Simulation summary

Pb3IBrF4 in I4mm was studied in hybrid DFT (HSE06), where its computed least direct gap equals 3.48 eV.

LiNi2CrO4 in Cmmm was studied in a learned potential, quasi-harmonic to first order, on a structure that the potential relaxed and DFT didn't, where its mean linear thermal expansion at 300 K by a learned potential equals 10.4 10⁻⁶/K, its mean linear thermal expansion from 300 to 1000 K by a learned potential equals 12.3 10⁻⁶/K, its mean Grüneisen parameter at 300 K by a learned potential equals 1.52, its thermal pressure coefficient at 300 K by a learned potential equals 5.43 MPa/K, its thermal expansion along a at 300 K by a learned potential equals 9.9 10⁻⁶/K and its thermal expansion along b at 300 K by a learned potential equals 12.0 10⁻⁶/K.

Cr(SO4)F in I-4 (element: Cr) was studied in PBEsol+U+V, where its mean U by linear response equals 6.92 eV, its mean V to the ligands by linear response equals 1.51 eV and its d share of the valence-band top by PBEsol+U+V equals 5 %.

Within DFT-LDA, the (10-10) surface of 4H-silicon carbide (H-passivated thin film, t = 10.7 Å) (remark: doubtful: it includes the strain energy of another functional's geometry) is found to have a surface energy relative to the bulk and H2 molecules of -0.305 J/m².

CsThBrCl4 in Pnma was studied in r2SCAN+rVV10, where its energy of formation equals -2.43 eV/atom.

Within DFT (r2SCAN), Ta2O5 (tantalum(V) oxide) in I-4m2 is found to have a net moment of 0.00 μB/atom.

Within r2SCAN+rVV10, Si2P4O3F2 in P-1 is found to have a density of 2.35 g/cm³, an energy above competing phases of 28 meV/atom and a cohesive energy of 5.10 eV/atom.

α-germanium monotelluride (biaxially strained by +2% in the (11-20) plane) was studied in DFT (PBEsol), where its shear modulus (Hill average) equals 28.00 GPa, its Young's modulus (Hill average) equals 66.80 GPa, its energy relative to the unstrained cell equals 5.989 meV/atom, its mean in-plane stress, positive in tension equals 1.722 GPa and its Poisson's ratio (Hill average) equals 0.193. Experiment gives unstrained GeTe (R3m) a shear modulus of 20 GPa (resonant ultrasound spectroscopy at room temperature) and a Young's modulus of 50.9 GPa (resonant ultrasound spectroscopy at room temperature). Experiment gives unstrained GeTe (rhombohedral, R3m) a Poisson's ratio of 0.25 (ceramic, 300 K, derived from ultrasonic sound velocities).

RbMn4S4Cl in Cmmm was studied in DFT (PBE), where its density equals 2.91 g/cm³, its energy above competing phases equals 55 meV/atom and its cohesive energy equals 3.84 eV/atom.

AcAlF6 in R-3 was studied in r2SCAN+rVV10, where its density equals 6.43 g/cm³, its energy above competing phases equals -9 meV/atom and its cohesive energy equals 5.89 eV/atom.

Hf3VN4 in Pm-3m was studied in LDA (VWN) (remark: not the ground state), where its net moment equals 0.17 μB/atom.

InBr (indium(I) bromide) in Cmcm was studied in DFT (PBEsol), where its bulk modulus equals 22 GPa.

CsBi2F7 in Cmm2 was studied in DFT (r2SCAN), where its highest vibration at Γ, without the longitudinal shift equals 437 cm⁻¹, its strongest Raman line between 120 and 400 cm⁻¹ equals 290 cm⁻¹, its scattering efficiency of the strongest Raman line between 120 and 400 cm⁻¹ equals 55.1 10⁻⁹ per cm and steradian, its scattering efficiency of all the Raman lines between 120 and 400 cm⁻¹, longitudinal ones aside equals 198.7 10⁻⁹ per cm and steradian and its share of the strongest Raman line between 120 and 400 cm⁻¹ in the spectrum's area equals 20 %.

Within DFT (PBEsol), Al2PAs in P-4m2 is found to have a mean electron mass of 0.29 m_e.

Within DFT (r2SCAN), Ti2Be2InC2 in R-3m is found to have a volume of 11.5 Å³/atom.

Within derived from r2SCAN and from Eliashberg theory (on PBEsol's linear response), MoH2 (molybdenum dihydride) in Fm-3m is found to have a thermodynamic critical field at 0 K of 153 mT.

ScB2N3 in Cmc21 was studied in DFT (r2SCAN), where its energy of formation equals -1.32 eV/atom.

La3Al in Pm-3m was studied in PBEsol with the coupling to phonons, where its Sommerfeld coefficient γ equals 33.50 mJ/(mol K²).

Ti2CuAl in P3m1 was studied in PET-MAD-S 1.6 (machine-learned potential), where its volume equals 15.4 Å³/atom.

Within DFT (r2SCAN), BaCdTe2 in Pnma is found to have an energy of formation of -1.30 eV/atom.

hcp Re in P63/mmc (+2.4% biaxial strain in the (0001) plane) was studied in EAM (force field), where its volume equals 15.2 Å³/atom. Experimentally, unstrained Re (P63/mmc) has a volume of 14.71 Å³/atom (diffraction).

Ba2SrHf2SnO9 in P-3m1 was studied in DFT (r2SCAN), where its computed least direct gap equals 5.15 eV.

Sr3VO5 in P4/mmm was studied in r2SCAN+U+rVV10 (remark: the magnetic order is undecided), where its largest atomic moment equals 0.81 μB, its magnetisation equals 0.09 T, its size of the spin polarisation at Fermi level equals 100 % and its lead of parallel spins over the best other order equals 0.0 meV per magnetic atom.

Within r2SCAN+D4, HSF in P-4 is found to have a density of 2.18 g/cm³.

NaOs2O4 in P-1 was studied in r2SCAN+rVV10, where its density equals 9.04 g/cm³, its energy above competing phases equals 219 meV/atom and its cohesive energy equals 5.32 eV/atom.

InAuPdSb in P3m1 was studied in DFT (PBEsol), where its lowest optical phonon at the zone centre (negative if imaginary) equals 74.90 cm⁻¹, its resistivity from phonons at 300 K (in the basal plane) equals 12.87 μΩ cm, its resistivity from phonons at 300 K (along c) equals 22.63 μΩ cm, its electron-phonon coupling constant λ equals 0.433 and its electrons' mean free path at 300 K equals 8.986 nm.

In2AlN3 in P-3m1 was studied in DFT (PBEsol), where its energy of formation equals -0.26 eV/atom.

P4Se5S in Cm was studied in PBE+D3(BJ) (remark: doubtful: the cell and its end members may not have kept one structure), where its energy of mixing from P2Se3 and P2S3 in the C2/m structure equals 8.907 meV/atom.

BaCN2 (barium cyanamide) in C2/m was studied in r2SCAN+rVV10, where its density equals 3.69 g/cm³ and its cohesive energy equals 5.83 eV/atom. In experiments on BaCN2 (orthorhombic, Pn21a or Pnma), the density is 3.11 g/cm³ (single crystal, X-ray density, X-ray diffraction).

Within DFT (r2SCAN), Pt2CoGa in I4/mmm is found to have a volume of 13.9 Å³/atom.

δ-Al3Ni2 was studied in DFT (PBEsol), where its density of states within about 0.2 eV of the Fermi level equals 0.259 states/eV per atom, its Drude plasma energy (mean over directions) equals 5.376 eV, its Drude plasma energy (in the basal plane) equals 5.759 eV, its Drude plasma energy (along c) equals 4.513 eV, its resistivity times mean free path, ρλ (mean over directions) equals 13.42 10⁻¹⁶ Ω m² and its resistivity times mean free path, ρλ (in the basal plane) equals 11.74 10⁻¹⁶ Ω m².

Within hybrid DFT (HSE06), ordered Cs0.5K0.5MgF3 in P-6m2 is found to have a computed least direct gap of 8.79 eV.